L12 PtFe3, (111) in-plane biaxial strain of -3%; HSE06; D(E) averaged from about 0.2 eV below to about 0.2 eV above EF 0.350 states/eV per atom; electron spin polarization in an energy window around EF -51.62 %; largest local spin magnetic moment μ_spin 3.293 μ_B; vs measured: unstrained PtFe3 (Pm-3m): ordered moment = 2.7 μB (for Fe)
Rb3Na(SeO3)2 [P-3m1]; r2SCAN; hole eff. mass (ab plane) 17 mₑ; effective hole mass along the crystallographic c axis 8.7 mₑ
Zn2GeSiP4 [#82]; HSE06 with spin–orbit coupling; intrinsic a-axis conductivity per unit relaxation time (σa/τ) at T = 900 K 6e-05 ×10¹⁸ per Ω m s; undoped conductivity σ along lattice vector c divided by scattering time τ at 900 K 7.8e-05 ×10¹⁸ per Ω m s
AuTa2 [#140]; mTASK; D(E) averaged from about 0.2 eV below to about 0.2 eV above EF 0.604 states/eV per atom
Zn2CdTe3 [#9]; r2SCAN; volume 30.6 A^3/atom
PtNiV10 [#2]; BLYP (remark: doubtful: it includes the strain energy of another functional's geometry); formation energy from the elements -0.16 eV per atom
SrLiP [#194], at T = 600 K; r2SCAN; lattice thermal conductivity 1.7 W/m·K; isotopically pure κph 1.8 W/m·K; polycrystalline lattice thermal conductivity (100 nm grain size) 1.4 W/m·K; lattice thermal diffusivity 0.96 mm²/s; ρc_v 1.81 MJ/(m³ K); heat-capacity-weighted mean anharmonic linewidth relative to frequency (%) 5.1
NaBrCl2 [#194]; LDA; electron effective mass 0.57 mₑ